Calculations on FeNb2O7 (C2/c) with r²SCAN+U+rVV10 yield a cell volume per atom of 11.3 Å^3/atom.
With r2SCAN, we obtain for ScIrAl (Pnma) an elastic stiffness constant C11 of 164 GPa, an elastic stiffness constant C12 of 80.7 GPa, an elastic stiffness constant C13 of 139 GPa, an elastic stiffness constant C22 of 232 GPa, an elastic stiffness constant C23 of 121 GPa and an elastic stiffness constant C33 of 214 GPa.
With PBEsol, we obtain for MgBeSi2As4 (I-4) (remark: doubtful) a ⟨ε_∞⟩ of 11.05 and a long-wavelength refractive index n_∞ averaged over polarisation directions of 3.324.
Calculations on La2CoBi4 (P-4m2) (double counting: fixed, kelvin: 600) with PBEsol+DMFT at 600 K with a fixed double counting, paramagnetic yield a DMFT bandgap E_g in the PM phase of 0.0 eV, a mass renormalisation factor within DMFT of 2.20, a DMFT electronic specific heat coefficient per formula unit of 53.9 mJ/(mol K²), a largest screened local moment along one axis from paramagnetic DMFT of 1.10 μ_B and a largest DMFT instantaneous local moment m_inst along the spin quantisation axis of 1.66 μ_B.
With HSE06+D3, we obtain for Kr (Fm-3m) (remark: doubtful: two programs disagree under rVV10) a ρ of 2.467 g/cm³. When Kr (solid, Fm-3m) is measured, the density is 2.82 g/cm³ (116 K, at the melting point).
With r²SCAN shifted to the HSE06 gap, we obtain for K3Eu(PO4)2 (P21/m) a refractive index in the long-wavelength limit of 1.66, an electronic dielectric constant of 2.74, a n(589 nm) of 1.70, a double refraction at long wavelengths of 0.057, a Δn(589 nm) of 0.093 and a V-number of 12.
With r²SCAN+rVV10, we obtain for Ba6Sb2I3Cl (C2/m) a Ba 5p orbital occupancy per atom of 6.0, a centre of gravity of the occupied Ba 5p states with respect to the Fermi energy of -14.89 eV, a Sb 5s orbital occupancy per atom of 1.8, a centre of gravity of the occupied Sb 5s states with respect to the Fermi energy of -8.83 eV, a Sb 5p orbital occupancy per atom of 5.0 and a centre of gravity of the occupied Sb 5p states with respect to the Fermi energy of -2.03 eV.
With r2SCAN, we obtain for CeSbN (P4/nmm) a Ce 5d orbital occupancy per atom of 1.8, a centre of gravity of the occupied Ce 5d states with respect to the Fermi energy of -3.36 eV, a Ce 4f orbital occupancy per atom of 1.0, a centre of gravity of the occupied Ce 4f states with respect to the Fermi energy of -1.93 eV, a Sb 5s orbital occupancy per atom of 1.7 and a centre of gravity of the occupied Sb 5s states with respect to the Fermi energy of -9.34 eV.
With r2SCAN, we obtain for TiMoCr4 (F-43m) a CIELAB lightness L* of 85, an a* (CIELAB colour) of -2, a b* coordinate in CIELAB colour space of 5 and a chroma C* of 5.
With r²SCAN with HSE06 band edges, we obtain for Zr on Lu's site in Lu3Al5O12 (Ia-3d) (in the growth that favours it most) a formation energy with the Fermi level at midgap of -0.94 eV.
Calculations on Hg2Mo2O7 (P-1) with r2SCAN yield a modulus of rigidity (G) of 26.7 GPa, a tensile modulus of 66.8 GPa, a Poisson ratio (ν) of 0.25, a ρ of 7.05 g/cm³, a bulk modulus of 36.9 GPa and an elastic anisotropy index Aᵁ of 3.5.
Calculations on Zr3C2 (P-3m1) with r2SCAN yield a modulus of rigidity (G) of 55.2 GPa, a tensile modulus of 147 GPa, a Poisson ratio (ν) of 0.33, a ρ of 6.28 g/cm³, a bulk modulus of 144 GPa and an elastic anisotropy index Aᵁ of 6.4.
With r2SCAN, we obtain for SrTlO6I (P312) (remark: without LO-TO splitting) a top zone-centre optical mode of 692 cm⁻¹.
Calculations on NbGa3 (I4/mmm) with r2SCAN yield an ε_2^inter(3 eV) of 34 and an ε_2^inter(5 eV) of 18.
Calculations on Cs2CaI2Cl2 (I4/mmm) with r2SCAN yield a ρ of 3.186 g/cm³, a mean distance to the closest neighbouring atom of 2.991 Å, an a-axis length of 6.206 Å, a c of 17.07 Å, a mean nearest-neighbour (NN) separation for iodine of 3.103 Å and a mean nearest-neighbour (NN) separation for chlorine of 2.677 Å.
Calculations on Ga replacing Pb (Ga_Pb) in RbPbAs (P63mc) (1 of 8 replaced) with HSE06 yield a computed widest gap in the density of states around E_F of 0.618 eV and a computed E_gap (HOMO-LUMO) of 0.000 eV.
With r²SCAN+DMFT at 600 K with a fixed double counting, we obtain for NiPd2Cu (P4/mmm) (double counting: fixed, bands: r2scan, kelvin: 600) a magnetic-ion share of the DMFT DOS at the gap edge where that share is smaller (0 if gapless or if a wide band sets the gap) of 0.00 %.
With vdW-DF-C09, we obtain for WMo2 (P4/mmm) an electronic DOS in a window of about ±0.2 eV centered on the Fermi energy of 0.542 states/eV per atom.
With HSE06+SOC, we obtain for ordered AlSb0.125As0.875 (F-43m) an intrinsic S at 900 K of -234 μV/K.
Calculations on Hf2InO (R3m) with HSE06 yield a cell volume per atom of 16.8 Å^3/atom.
Calculations on Fm-3m TiC(100)/R-3m NaScO2(10-14) with r²SCAN+rVV10 with HSE06 band edges (remark: this method failed a lab check: a barrier's change between two metals on one substrate) yield a barrier height Φ_Bn of 3.24 eV and a barrier height Φ_Bp of 2.54 eV.
With r²SCAN+rVV10, we obtain for C5H4N2O2 (Pnma) a cell volume per atom of 9.6 Å^3/atom. In experiments on C5H4N2O2 (Pnma), the volume is 10.10 Å³/atom (150 K, diffraction).
Calculations on La3Ru2Sn3 (C2/m) with PBEsol yield a cell volume per atom of 25.0 Å^3/atom.
Calculations on TaNbMoP3 (R3) with HSE06 yield a lowest optical-branch frequency at the BZ center (negative for an imaginary mode) of 175.1 cm⁻¹.
Calculations on amorphous In90Sn10 oxide with r²SCAN+rVV10 (remark: a learned potential made the glass) yield an average Born effective charge of In of 3.26 e, an average Born effective charge of O of -2.15 e and an average Born effective charge of Sn of 4.03 e.
With PBEsol+DMFT, we obtain for gamma-manganese sulfide (remark: not the ground state) a largest lasting magnetic moment of any d shell in the paramagnetic regime of 4.457 μ_B and a maximum short-time (τ = 0) d-shell moment of 4.506 μ_B.
With r2SCAN, we obtain for MgPtO3 (R3c) a maximum phonon wavenumber of 679 cm⁻¹, a frequency of the uppermost LO branch as q → 0 of 679 cm⁻¹, a first moment of the normalized phonon density of states of 406 cm⁻¹, a Debye temperature from the mean phonon frequency of 779 K, a largest phonon DOS gap of 66 cm⁻¹ and a vibrational energy at 0 K of 75.6 meV/atom.
Calculations on MgIn2Se4 (R-3m) (at 300 K) with r²SCAN+rVV10 yield a frequency ω at which the normalized cumulative κ_L of 100 nm grains reaches 50% of 52 cm⁻¹ and a frequency ω at which the normalized cumulative κ_L of 100 nm grains reaches 90% of 89 cm⁻¹.
Calculations on Fm-3m YSe(100) on I4/mmm Bi2O2Te(112) with r²SCAN+rVV10 yield a closest atomic contact across the interface of 2.04 Å.
With ensemble Monte Carlo (on r²SCAN's valleys corrected by HSE06), we obtain for MgInAlS4 (Imma) (bands: hse06, direction: fastest, kelvin: 300, field: 100, length: 50) a peak electron drift velocity of 1.52 10⁷ cm/s, a field required for 90% of maximum electron velocity of 140 kV/cm, a field E_peak of maximum electron drift velocity of 210 kV/cm, a drop in electron drift velocity from its peak to its value at twice the peak field of 24 %, an electron drift velocity v_d at E = 100 kV/cm of 1.11 10⁷ cm/s and a mean electron energy ⟨E⟩ (F = 100 kV/cm) of 0.072 eV.
With r2SCAN, we obtain for SrCoSb2S5 (I4/mcm) a largest atom-resolved magnetic moment of 2.25 μ_B, a net magnetization of 0.00 T and a magnetic energy difference ΔE = E_other − E_FM (lowest-energy other order) of -31 meV per magnetic atom.
With r2SCAN, we obtain for Ga4Al2O9 (P-3c1) an rms displacement of Ga along c at 298 K of 0.060 Å, a root-mean-square displacement of gallium perpendicular to the c axis at 298 K of 0.056 Å, an rms displacement of Al along c at 298 K of 0.059 Å, a root-mean-square displacement of aluminum perpendicular to the c axis at 298 K of 0.057 Å, an rms displacement of O along c at 298 K of 0.065 Å and a root-mean-square displacement of oxygen perpendicular to the c axis at 298 K of 0.060 Å.